Computed values

Lu3Hf3TaO13 [R3]
functional: r2SCANh
computed least direct gap: 5.22 eV
computed band gap with spin-orbit coupling: 5.08 eV
density: 10.36 g/cm³
energy above competing phases: -1 meV/atom

BaSc2ZrSe6 [R-3]
functional: r2SCAN+rVV10
density: 4.36 g/cm³
energy above competing phases: 30 meV/atom
cohesive energy: 5.23 eV/atom

B1 LiCl
functional: DFT-PBE
mean electron effective mass: 0.47 m_e

FeBr2 [I-42d]
functional: r2SCAN+U+rVV10
density: 4.03 g/cm³
lab value: FeBr2 (phase not stated): density = 4.636 g/cm³ (298 K, hexagonal crystals)

Cr3Si-type Nb3Sb
functional: DFT-PBEsol
longitudinal speed of sound in a polycrystal: 5.775 km/s
transverse speed of sound in a polycrystal: 3.125 km/s
elastic Debye temperature: 396.6 K
lab value: Debye temperature = 345 K (by calorimetry)

HgZn2S3 [I-4m2]
functional: DFT-PBEsol
elastic constant C13: 62.19 GPa
elastic constant C33: 95.78 GPa
elastic constant C44: 36.04 GPa
Poisson's ratio (Hill average): 0.339
longitudinal speed of sound in a polycrystal: 4.366 km/s
transverse speed of sound in a polycrystal: 2.154 km/s

Li2MoO3 [P-1]
functional: r2SCAN+U+rVV10
volume: 9 Å³/atom

YPt5 [F-43m]
functional: DFT-r2SCAN
net magnetic moment: 0.0 μB/atom